First-principles data

Within DFT-HSE06, PtAlO4 (I4_1md, tetragonal) is found to have a calculated band gap of 0.27 eV.

TiV5Cr2 (I4/mmm, tetragonal) (lattice fixed to that of TiV5W2) was studied in DFT-r2SCAN (remark: doubtful), where its calculated band gap equals 0.00 eV.

Within DFT-r2SCAN, VAgGa2 (P4/mmm, tetragonal) is found to have a calculated band gap of 0.00 eV.

Within AM05, Al8P4As3Sb (P3m1, trigonal) is found to have a calculated band gap of 0.30 eV.

The (110) surface of BSi2As (I-42d) (3.6 Å film) was studied in DFT-HSE06, where its calculated band gap equals 0.73 eV.

Within DFT-HSE06, C7H7ClN2 (Cc) is found to have a calculated band gap of 4.36 eV.

rhombohedral antimony(III) telluride (R-3m, rhombohedral) was studied in DFT-HSE06 (remark: without spin-orbit coupling), where its calculated band gap equals 0.48 eV. Measurements on it find a band gap of 0.2 eV (layered quintuple-layer structure, scanning tunneling spectroscopy).

ScCr3Te6 (P-31c, trigonal) was studied in DFT-HSE06, where its calculated band gap equals 0.00 eV.

TlCuCoCl5 (P1) was studied in DFT-HSE06, where its calculated band gap equals 1.95 eV.

RbRuOsO6 (Imma, orthorhombic) was studied in DFT-HSE06, where its calculated band gap equals 0.32 eV.

Within DFT-r2SCAN, MgZn4(Se2O4)(Se2O5)2(SeO3)2 (P1) is found to have a calculated band gap of 2.40 eV.

Fe4IrRhSi2 (P-4m2, tetragonal) was studied in DFT-HSE06, where its calculated band gap equals 0.00 eV.

Within DFT (LDA), InGa5As6 (P-4m2) (remark: doubtful: the gap is so narrow that the bands may be crossed or inverted) is found to have a calculated band gap of 0.04 eV.

Ti3Co5 (Cmmm) (+1% uniaxial strain along [001]) was studied in DFT-PBEsol, where its calculated band gap equals 0.00 eV.

triniobium octachloride (R-3m, rhombohedral) was studied in DFT-HSE06, where its calculated band gap equals 1.12 eV. Experiment gives Nb3Cl8 (P-3m1) an optical gap of 1.12 eV (100 nm, optical absorption peak).

Within PBE0, Sr2HfO4 (P4_2/ncm, tetragonal) is found to have a calculated band gap of 6.16 eV.